Calculations on stage-1 KC₈ with DFT-r2SCAN yield an absorption cross section per particle volume (C_abs/V) for a small sphere immersed in water, 400 to 700 nm of 33 μm²/μm³ and an absorption cross section per particle volume (C_abs/V) for a small sphere immersed in water, 700 to 1350 nm of 7.2 μm²/μm³.
Calculations on tetragonal CrMn₂AlC in P4/mmm, No. 123 with DFT-r2SCAN yield a Mn quadrupolar coupling constant CQ (absolute value) of 80.3 MHz, a highest nuclear quadrupole resonance frequency of manganese of 23.8 MHz, an electric field gradient (EFG) Vzz at aluminum nuclei of -0.76 ×10²¹ V/m², a η of the EFG at Al of 0.49, an Al quadrupolar coupling constant CQ (absolute value) of 2.69 MHz and a highest nuclear quadrupole resonance frequency of aluminum of 0.774 MHz.
With DFT-r2SCAN, we obtain for orthorhombic Mg₂GaCrN₄ in Pmn2₁, No. 31 a magnetic Curie temperature of 51 K, a magnetic transition temperature from mean-field theory (MFT) of 66 K, an asymptotic Curie temperature of 66 K, a spin wave (SW) bandwidth WSW of 64 meV, a spin-wave stiffness coefficient of 143 meV Å² and an exchange stiffness constant Aex of 0.61 pJ/m.
Calculations on an O dopant on a Sb site in orthorhombic CaAgSb in Pnma, No. 62 (in the growth that favours it most) with r2SCAN with HSE06 band edges yield a midgap formation energy of 2.74 eV.
With DFT-r2SCAN, we obtain for trigonal Fe₂Co₃Ga in P3̄m1, No. 164 a shear modulus of elasticity of 113 GPa, a Young's modulus E of 286 GPa, a Poisson's ratio of 0.27, a mass density of 8.68 g/cc, a modulus of hydrostatic compression of 209 GPa and a universal anisotropy index A^U of 0.73.
Calculations on a neutral vacancy on the Se sublattice in tetragonal SeO₂ in P4₂/mbc, No. 135 (Se-rich) with r2SCAN+rVV10 yield a formation enthalpy of 4.43 eV.
With r2SCAN+rVV10, we obtain for tetragonal Rb₂CaEuSb₂ in P4̄m2, No. 115 an energy above the hull (EAH) of 13 meV/atom, a cohesive energy (E_coh) of 2.93 eV per atom, a mass density of 4.03 g/cc and a spin-orbit-corrected formation energy per atom of -0.952 eV per atom.
Calculations on monoclinic Na₃Tm₂YO₆ in C2/m, No. 12 with DFT-r2SCAN yield an electric field gradient (EFG) Vzz at yttrium nuclei of 7.74 ×10²¹ V/m² and a η of the EFG at Y of 0.03.
In the lab, YGa2 (P6/mmm) shows a volume of 21.05 Å³/atom (diffraction). With DFT-r2SCAN, we obtain for hexagonal YGa₂ in P6/mmm, No. 191 a V/N of 20.8 A^3/atom.
Calculations on a neutral Mo vacancy (site 1 of 2) in Mo4AlGeC2 in P-6m2 (32-atom cell, from the pure elements) with PET-OMAD-S (machine-learned potential) yield a formation enthalpy of 0.96 eV.
With DFT-r2SCAN, we obtain for cubic Ca₆HfS₈ in Fm3̄m, No. 225 (at 600 K) a median MFP of heat-carrying phonons of 13 nm, a median velocity of the phonons responsible for heat conduction of 2.7 km s⁻¹ and a median phonon lifetime (heat-carrying modes) of 4.9 ps.
With TM, we obtain for the rhombohedral Rh₂AgSn₄(101̄1) surface in R3̄m, No. 166 (3.6 Å film) a N(E) within ~0.2 eV of EF of 0.680 states/eV per atom.
With r2SCAN, for the best-conducting or the mean polarisation, we obtain for monoclinic Cu₅S₂Cl₃ in C2, No. 5 a lowest plasmon resonance energy (max-conductivity or avg. polarization) of 1.70 eV.
With r2SCAN with HSE06 band edges, we obtain for an As dopant on a S site in tetragonal YPS₄ in I4₁/acd, No. 142 (site 32g at 0.09 0.11 0.0, in the growth that favours it most) (remark: further charges may be stable) a formation energy in the +3 charge state with the Fermi level at the valence band maximum of -0.40 eV, a formation energy in the +2 charge state with the Fermi level at the valence band maximum of -0.04 eV, a formation energy in the +1 charge state with the Fermi level at the valence band maximum of 0.18 eV, a formation energy in the 0 charge state with the Fermi level at the valence band maximum of 2.02 eV and a formation energy in the -1 charge state with the Fermi level at the valence band maximum of 3.50 eV.
Calculations on Y2CoSb in P21/m with DFT-r2SCAN yield a ΔHf of -0.65 eV per atom.
With r2SCAN+rVV10, we obtain for monoclinic Ba₃Sn₂Bi₃ in C2/m, No. 12 a n(Ba 5p) per atom summed over filled states of 6.0, a normalized first moment of the occupied Ba 5p projected density of states about EF of -14.02 eV, a n(Sn 5s) per atom summed over filled states of 1.6, a normalized first moment of the occupied Sn 5s projected density of states about EF of -7.19 eV, a n(Sn 5p) per atom summed over filled states of 3.0 and a normalized first moment of the occupied Sn 5p projected density of states about EF of -2.41 eV.